β1-AlCu$_3$ by PBE -> volume 12.6 Å³/atom
Hg$_2$BaLi$_5$ in R$\bar{3}$m by r2SCAN -> volume 22.6 Å³/atom
Cu2IBr in P-4m2 by PBEsol -> volume 24.0 Å³/atom
Sn$_4$Rh$_5$Zr$_4$ in P$\bar{4}$3m by r2SCAN -> volume 19.8 Å³/atom
hexagonal indium(III) nitride, +4.5% biaxial strain in the (0001) plane by GFN1-xTB (tight binding) -> volume 18.4 Å³/atom; vs lab value: unstrained InN (P63mc): volume 15.39 Å³/atom (diffraction)
inverse perovskite InLa$_3$N by r2SCAN -> volume 27.1 Å³/atom; vs lab value: volume 26.96 Å³/atom (diffraction)
MoPbLi$_2$O$_6$ in R3 by r²SCAN+rVV10 -> volume 10.8 Å³/atom
ULi$_4$O$_5$ in I4/m by r²SCAN+rVV10 -> volume 9.8 Å³/atom